Calculated properties

CsAg2MoCl8 (P-1) | r²SCAN+U+rVV10 | magnetic moment 0.08 μB/atom
TiVO4 (I-4m2) | r²SCAN | magnetic moment 0.17 μB/atom
AlBiO3 (Pnma, #62) | optB86b-vdW | magnetic moment 0.00 μB/atom
Na3K2B3 (P-4m2, #115) | r²SCAN (remark: the magnetic order is undecided) | magnetic moment 0.01 μB/atom
MnCaF6 (R-3, #148), uniaxially strained by -3% along [0001] | optB86b-vdW+U | magnetic moment 0.38 μB/atom
InNiLa3S7 (P6_3, #173) | r²SCAN | magnetic moment 0.00 μB/atom
Ti2Mn (Cmcm) | r²SCAN | magnetic moment 0.00 μB/atom
RhPtBe4 (F222) | revTPSS | magnetic moment 0.00 μB/atom
InCr4Te8 (F-43m, #216), parallel (FM) spin order | r²SCAN | magnetic moment 0.87 μB/atom
Cr2Nb2TaN5 (Imm2, #44) | GGA-PBEsol | magnetic moment 0.46 μB/atom
Mn2CaRb3Br9 (P-3m1, #164) | r²SCAN+U+rVV10 | magnetic moment 0.00 μB/atom
CrKFr2F6 (Fm-3m, #225) | r²SCAN+U | magnetic moment 0.30 μB/atom
CrTlF6 (R-3, #148) | r²SCAN | magnetic moment 0.38 μB/atom
Bi3MgSc5 (P6_3/mcm, #193) | r²SCAN | magnetic moment 0.47 μB/atom
InNbF5 (Imma) | r²SCAN+rVV10 | magnetic moment 0.14 μB/atom
Ta2Sr3O8 (C2/c, #15) | HSE06 | magnetic moment 0.00 μB/atom
C30H30CoF6N6O2 (P-1) | r²SCAN+rVV10 | magnetic moment 0.04 μB/atom
Zn6CoSr (P4/mmm, #123) | PBEsol+SOC | magnetic moment 0.10 μB/atom
Ga5Mn2 (P4/mbm, #127) | r²SCAN (remark: the magnetic order is undecided) | magnetic moment 0.73 μB/atom [observed: saturation moment per atom 0.3871 μB (magnetisation measurement)]
Ni7Bi16SrO48 (C2/m, #12) | r²SCAN+U (remark: the magnetic order is undecided) | magnetic moment 0.03 μB/atom
Fe3DyB2 (P6/mmm, #191) | HSE06 | magnetic moment 1.90 μB/atom
Ba24Zr3TcO31Cl (P4mm) | r²SCAN | magnetic moment 0.00 μB/atom
α-W2YbKO8 | AM05 | magnetic moment 0.08 μB/atom
Ir2Cs3O6 (R-3, #148) | r²SCAN | magnetic moment 0.00 μB/atom
In6PbTlO12 (R-3, #148) | r²SCAN | magnetic moment 0.00 μB/atom
Mn6GePo4 (P4/n, #85) | r²SCAN+rVV10 | magnetic moment 0.00 μB/atom
MnCa2O4 (Pbam, #55) | HSE06 (remark: the magnetic order is undecided) | magnetic moment 0.00 μB/atom
Ga3Zn2Ni7 (Fmmm, #69) | r²SCAN | magnetic moment 0.00 μB/atom
AlLa4Ge3 (Pmm2, #25) | r²SCAN | magnetic moment 0.01 μB/atom
Sn2HgAs2 (R-3m, #166) | r²SCAN+rVV10 | magnetic moment 0.00 μB/atom
Bi2RhSr6 (P-62m, #189) | r²SCAN+rVV10 | magnetic moment 0.00 μB/atom
W2Y2O7 (C2/m, #12) | r²SCAN+U (remark: the magnetic order is undecided) | magnetic moment 0.00 μB/atom